Calculated properties

V3W3Ge2 (space group R32) was studied in r²SCAN, where its EFG Vzz (V) equals -2.48 ×10²¹ V/m², its electric field gradient asymmetry η at the vanadium nucleus equals 0.04, its size of the V NMR quadrupolar coupling CQ equals 3.12 MHz, its highest-frequency V NQR line equals 0.668 MHz, its EFG Vzz (W) equals 7.88 ×10²¹ V/m² and its electric field gradient asymmetry η at the tungsten nucleus equals 0.17.
a Ni3B (011) [Pnma]/Cu2HgGeS4 (110) [I-42m] junction was studied in r2SCAN+rVV10, where its closest atomic contact across the interface equals 2.04 angstrom and its potential step due to the interface dipole equals -0.626 eV.
the HfC (001) (rock salt type)–Cd (0001) interface was studied in r2SCAN+rVV10, where its interfacial cleavage energy equals 1.55 J m⁻², its adhesion work (no more than twice the surface energy of the metal) equals 0.92 J m⁻², its equilibrium wetting angle θeq equals 0 deg and its metal–substrate distance equals 2.92 angstrom.
Within HSE06, dicesium hexachloroplutonate (Cs2PuCl6) (space group P-3m1) (biaxially strained by +2.4% in the (11-20) plane) is found to have a computed band gap Eg of 3.07 eV.
C2H14N2O16P4Sc2 (space group P2/c) was studied in r2SCAN+rVV10, where its V/N equals 9.1 Å³/atom. In experiments on it, the volume is 9.23 Å³/atom (173 K, diffraction).
Ti6InSb (space group Pm-3) was studied in r²SCAN, where its magnetisation μ0M equals 0.56 T and its spin polarization at the Fermi level equals -4 %.
CdGa4As4Se (space group R3m) was studied in HSE06, where its computed band gap Eg equals 1.11 eV.
Ca2Pt2ZnSn3 (space group Cm) was studied in r²SCAN, where its volume-specific absorption cross-section σ_abs/V of a small sphere in H₂O (400–700 nm) equals 17 μm²/μm³ and its volume-specific absorption cross-section σ_abs/V of a small sphere in H₂O (700–1350 nm) equals 6.6 μm²/μm³.
As on P's site in HgP2 (space group P43212) (site 8b at 0.02 0.02 0.63, in the growth that favours it most) was studied in r2SCAN with HSE06 band edges, where its defect formation energy at the valence band maximum (q = +2) equals 0.44 eV and its defect formation energy at the valence band maximum (q = 0) equals 0.16 eV.
Within r²SCAN, LaAu10Al2 (space group Fmmm) is found to have a reflectivity at 450 nm of 59 %, a reflectivity at 550 nm of 68 %, a reflectivity at 633 nm of 71 % and a reflectivity at 650 nm of 71 %.
LiAg2SbSe4 (space group P-42m) was studied in PBEsol (remark: without LO-TO splitting), where its top zone-centre optical mode equals 351 cm⁻¹.
Within r²SCAN, La11Pd4Zn9 (space group Cmmm) is found to have a worst-axis ρ0λ of 47.5 ×10⁻¹⁶ Ω m².
Within r²SCAN, ZnAlON (space group Pmc21) (remark: signs depend on the cell's orientation) is found to have a second-order nonlinear coefficient d31 of -5.75 pm/V, a second-order nonlinear coefficient d32 of 0.67 pm/V and a second-order nonlinear coefficient d33 of -0.56 pm/V.
Within DD-r2SCANH, Rb3VCO8 (space group Cm) is found to have a computed Eg^dir of 6.721 eV.
YPt9Al2 (space group P4/mmm) was studied in r²SCAN, where its reflectivity at 450 nm equals 64 %, its reflectivity at 550 nm equals 59 %, its reflectivity at 633 nm equals 56 % and its reflectivity at 650 nm equals 54 %.
Within r²SCAN, SrZnIn4 (space group Cmcm) is found to have a mean Bader charge on strontium atoms of 1.34 e, a mean Bader charge on zinc atoms of -0.31 e and a mean Bader charge on indium atoms of -0.26 e.
MgGaAsS (space group R3m) was studied in r²SCAN, where its volumetric mass density equals 3.64 g/cm^3, its decomposition energy (negative if stable) equals 94 meV atom⁻¹ and its crystal binding energy relative to isolated atoms equals 3.56 eV per atom.
LaPd2Cd3 (space group P6/mmm) was studied in PBEsol, where its G equals 29 GPa and its E equals 79 GPa.
IrNi4Zn5 (space group P4/mmm) was studied in r²SCAN (remark: doubtful: it includes the strain energy of another functional's geometry), where its ΔEf equals -0.24 eV per atom.
Within r2SCAN+rVV10, the TiNi2Si3 (101) surface (space group I4/mmm) (7.3-Å-thick slab) (remark: doubtful: it includes the strain energy of another functional's geometry) is found to have a surface energy σ of 2.17 J m⁻².
Pm(OH)3 (space group P63/m) was studied in r2SCAN shifted to the HSE06 gap (remark: 4f levels left out), where its direct absorption edge (α = 1 μm⁻¹) equals 5.49 eV, its computed onset energy in excess of the band gap Eg equals 0.06 eV, its direct absorption edge (α = 10 μm⁻¹) equals 6.53 eV, its direct absorption coefficient at 589 nm equals 0.00 per μm and its η_max of an ideal 0.5 μm thick solar cell (direct transitions only) equals 0.0 %.
Hole carriers in defect chalcopyrite cadmium gallium selenide was studied in HSE06+SOC, where its thermopower at room temperature for a doping level of 1e+18 cm⁻³ equals 483 μV/K, its thermopower at room temperature for a doping level of 1e+19 cm⁻³ equals 299 μV/K, its thermopower at room temperature for a doping level of 1e+20 cm⁻³ equals 160 μV/K and its thermopower at room temperature for a doping level of 1e+21 cm⁻³ equals 63 μV/K.
CdSb-type zinc monoantimonide was studied in r²SCAN, where its rms atomic displacement of zinc per Cartesian direction at 298 K equals 0.124 angstrom and its rms atomic displacement of antimony per Cartesian direction at 298 K equals 0.098 angstrom.
Within r2SCAN+rVV10, C11H14N2O5 (space group P-1) is found to have a ΔEf of -0.28 eV per atom.